Calculated properties

Q: What does ab initio molecular dynamics (r2SCAN, at a learned potential's melting point) give for In12CuLa4 (Im-3m)?
A: The enthalpy of fusion from ab initio molecular dynamics is 296 kJ/mol, the (V_liquid − V_solid)/V_solid at Tm is 7.9 %, the V_solid at the calculated melting point Tm (ab initio MD) is 28.25 A^3/atom, the density ρ in the molten state at the predicted melting temperature (ab initio MD) is 6.40 g/cc, the atom-averaged self-diffusivity of the melt at the predicted melting point from first-principles molecular dynamics is 2.2 10⁻⁵ cm²/s and the AIMD density of states at the Fermi level of the liquid at the calculated melting point is 0.61 per eV and atom.

Task: estimate the r2SCAN meta-GGA result for Ag2Sr2Ge (C2/m).
Answer: energy above the hull (EAH) 79 meV per atom, cohesive energy 3.02 eV per atom, total DOS at the Fermi energy 0.53 per eV per atom, band value of the electronic specific heat coefficient 6.20 mJ/(mol K²) and density 5.37 g/cc

Task: estimate the r2SCAN+rVV10 result for Bi2CuSr (I4/mmm).
Answer: energy above the hull (EAH) 91 meV per atom, cohesive energy 3.25 eV per atom, total DOS at the Fermi energy 0.46 per eV per atom, band value of the electronic specific heat coefficient 4.32 mJ/(mol K²), density 8.56 g/cc and formation energy per atom including spin-orbit coupling -0.467 eV per atom

Task: estimate the r2SCAN meta-GGA result for Ca2AgGa6Sn (P-4m2).
Answer: energy above the hull (EAH) 28 meV per atom, cohesive energy 3.11 eV per atom, total DOS at the Fermi energy 0.21 per eV per atom, band value of the electronic specific heat coefficient 5.0 mJ/(mol K²), density 5.79 g/cc and formation energy per atom including spin-orbit coupling -0.376 eV per atom

Q: What does r2SCAN meta-GGA give for La3Ag2Ga3 (Cmcm)?
A: The energy above the hull (EAH) is 37 meV per atom, the cohesive energy is 3.82 eV per atom, the total DOS at the Fermi energy is 0.69 per eV per atom, the band value of the electronic specific heat coefficient is 13.04 mJ/(mol K²) and the density is 7.02 g/cc.

Q: What does PBEsol+DMFT give for PtVSe2Te2 (P3m1)?
A: The Sommerfeld coefficient γ is 72.72 mJ/(mol K²).

Q: What does r2SCAN meta-GGA give for SnAu2 (Pnma)?
A: The energy above the hull (EAH) is 19 meV per atom, the cohesive energy is 3.44 eV per atom, the total DOS at the Fermi energy is 0.33 per eV per atom, the band value of the electronic specific heat coefficient is 2.31 mJ/(mol K²), the density is 13.64 g/cc and the formation energy per atom including spin-orbit coupling is -0.065 eV per atom.

Task: estimate the r2SCAN meta-GGA result for Au2Y (Cmcm).
Answer: energy above the hull (EAH) 77 meV per atom, cohesive energy 4.50 eV per atom, total DOS at the Fermi energy 0.51 per eV per atom, band value of the electronic specific heat coefficient 3.63 mJ/(mol K²), density 12.57 g/cc and formation energy per atom including spin-orbit coupling -0.862 eV per atom
In experiments on Au2Y (I4/mmm), the formation enthalpy is -253.8 kJ/mol (high-temperature direct synthesis calorimetry).

Q: What does r2SCAN meta-GGA give for Ga3Ni20B6 (Fm-3m)?
A: The isobaric heat capacity at 300 K is 638 J/(mol K), the heat capacity per unit mass at 300 K is 0.440 kJ/(kg K) and the electronic heat capacity is 9 J/(mol K).

Task: estimate the r2SCAN meta-GGA result for Ga2Pd2Ba (P21/c).
Answer: energy above the hull (EAH) 0.0 meV per atom, cohesive energy 3.92 eV per atom, total DOS at the Fermi energy 0.41 per eV per atom, band value of the electronic specific heat coefficient 4.85 mJ/(mol K²) and density 7.09 g/cc

Q: What does r2SCAN meta-GGA give for Co64Fe26B10 metallic glass (at.%) (remark: a learned potential made the glass; some cells are partly ordered)?
A: The phonon contribution to the entropy at 300 K is 3.34 k_B per atom and the ZPE is 42.1 meV per atom.

Task: estimate the r2SCAN meta-GGA result for MnInHfS3 (Cmcm).
Answer: energy above the hull (EAH) 121 meV per atom, cohesive energy 4.63 eV per atom, total DOS at the Fermi energy 0.29 per eV per atom, band value of the electronic specific heat coefficient 4.14 mJ/(mol K²), density 5.88 g/cc and formation energy per atom including spin-orbit coupling -1.151 eV per atom